Simulation summary

Ba4LaTi5O15 (space group C2/m) | r2SCAN+U | Drude plasma frequency 1.81 eV | vF,rms 3.44 ×10⁵ m/s | ρ0λ product 54.3 ×10⁻¹⁶ Ω m² | minimum unscreened plasma frequency 1.59 eV | maximum plasma frequency 1.95 eV | electrical resistivity times electron mean free path (ρ·λ) for transport along the best axis 47.3 ×10⁻¹⁶ Ω m²
AuPt (space group P-3m1, no. 164), neutral platinum vacancy, under platinum-rich conditions | r2SCAN | ΔEf without atomic relaxation 1.15 eV
Ni2RuTi (space group P4/mmm, no. 123) | r2SCAN | Js 0.29 T | P(EF) -30 %
IMgSbSe2 (space group C2/m, no. 12) | PBEsol | hole effective mass (harmonic mean over directions) 0.929 mₑ | GH 20.96 GPa | Hill Young's modulus EH 52.25 GPa | VRH Poisson's ratio 0.246 | longitudinal wave speed cL in a polycrystal 3.418 km/s
CuAlTeSe (space group I212121), holes | r2SCAN with spin–orbit coupling (remark: The undoped crystal's own electrons and holes change the coefficient by 10 μV/K or more up to 10¹⁸ per cm³ at 900 K, and the second set's often at heavier doping and lower temperature too. Those values hang on the gap, and on giving electrons and holes the same relaxation time. r2SCAN usually makes a gap too narrow. HSE06 gives these bands a gap of 1.70 eV) | (PF/τ)_max (300 K) 14 ×10¹⁰ W/(m K² s) | (PF/τ)_max (600 K) 39 ×10¹⁰ W/(m K² s) | (PF/τ)_max (900 K) 58 ×10¹⁰ W/(m K² s)
eulytite-type bismuth germanate, 3d core orbital of germanium, reference: germanium, in space group 227 | r2SCAN | binding energy with respect to the top of the valence band 28.51 eV | core-level shift -0.85 eV | initial-state shift -1.77 eV | final-state contribution to the core-level shift 0.92 eV
CdO8Zn7 (space group Cm, no. 8) | r2SCAN | bulk modulus B 142 GPa
R-3 Ba2BiSbO6(10-14) on P4/nmm LaOF(100) | r2SCAN+rVV10 | work per unit area to separate the interface into two free surfaces 1.09 J/m2 | shortest interatomic distance across the interface 2.41 Å | dipole-induced potential shift at the interface 1.34 eV
MoF6 (space group P-31m), at 1 GPa | PET-MAD-S 1.6+D3(BJ) (machine-learned potential) | average volume per atom 12.8 Å^3/atom [lab value: MoF6 (Pnma) at ambient pressure: volume = 14.21 Å³/atom (diffraction)]
Np2Si4Tc3 (space group P21/c, no. 14) | r2SCAN | single-crystal elastic constant C46 6.9 GPa
TixZr1−xS2 (x = 0.359) (space group P-3m1, no. 164), chemically disordered alloy | HSE06 | band gap from the valence band maximum to the conduction band edge near k = (0, 0.35, 0.33) 1.46 eV
TaTl3Po4 (space group I-43m) | r2SCAN with spin–orbit coupling | spin-orbit-induced spin splitting in the valence band 5 meV | magnitude of the conduction-band spin splitting 170 meV | k-linear conduction-band spin-splitting coefficient 1.8 eV Å
Ta22.6La5.8Si2.1O69.5 glass | r2SCAN+rVV10 (remark: a learned potential made the glass) | optical relative permittivity ε_opt 4.17 | static relative permittivity 19.1
Ag2Cu5 (space group I4/mmm, no. 139) | r2SCAN | single-crystal elastic constant C11 168 GPa | single-crystal elastic constant C12 108 GPa | single-crystal elastic constant C13 134 GPa | single-crystal elastic constant C33 141 GPa | single-crystal elastic constant C44 71.9 GPa | single-crystal elastic constant C66 57.3 GPa
AlAuMgSc (space group F-43m, no. 216) | r2SCAN | average Bader volume per Sc atom 11.6 Å3 | average Bader volume per Mg atom 5.9 Å3 | average Bader volume per Au atom 31.9 Å3 | average Bader volume per Al atom 24.5 Å3
PbS4SnZn2 (space group P2/m, no. 10) | r2SCAN | D_calc 5.889 g cm⁻³ | average nearest-neighbour interatomic distance 2.663 Å | cell parameter a 6.653 Å | cell parameter along the b axis 3.850 Å | lattice constant c 6.810 Å | angle between the a and c axes of the conventional cell 109.0 degrees